Simulation summary

* Cs<sub>2</sub>KI<sub>3</sub> [P-3m1]: r2SCAN+rVV10 bulk modulus 12 GPa
* La<sub>4</sub>Pd<sub>3</sub>Rh [Cm], Cc ordering: PET-MAD-S 1.6 (machine-learned potential) bulk modulus 58 GPa
* Zr4Ni3Ge [Pmm2]: PBEsol bulk modulus 148 GPa
* Mg3Hf5ZrIn3 [P-1]: PET-OMAD-S (machine-learned potential) bulk modulus 82 GPa
* Y<sub>2</sub>NbC<sub>2</sub> [C2/c]: r²SCAN bulk modulus 118 GPa
* ScPt<sub>3</sub>Ge [P4mm], same cell size and shape as YPt<sub>3</sub>Ge: r²SCAN bulk modulus 122 GPa
* YCo<sub>2</sub>Ga<sub>3</sub> [P6/mmm]: r²SCAN bulk modulus 120 GPa
* Mg<sub>2</sub>PtGe<sub>2</sub> [C2/m]: r²SCAN bulk modulus 90 GPa
* Ba2MgV2Si4O14 [P1]: r2SCAN+U bulk modulus 80 GPa
* CdZn2Te3 [P3m1]: MACE-MPA-0 (machine-learned potential) bulk modulus 41 GPa
* La3FeAlS7 [P63]: r²SCAN bulk modulus 60 GPa
* SrLaPd2Ge4 [Amm2]: r²SCAN bulk modulus 84 GPa
* Ga15P5Se11 [Cm]: r2SCAN+rVV10 bulk modulus 42 GPa
* Zr2CrPd [P4/mmm]: r²SCAN bulk modulus 115 GPa
* α-Mg3Bi2 [P-3m1]: r2SCAN+rVV10 bulk modulus 42 GPa [measured: bulk modulus 38.4 GPa (resonant ultrasound spectroscopy)]
* Ge<sub>2</sub>Te<sub>3</sub> [P-31m]: r2SCAN+rVV10 bulk modulus 32 GPa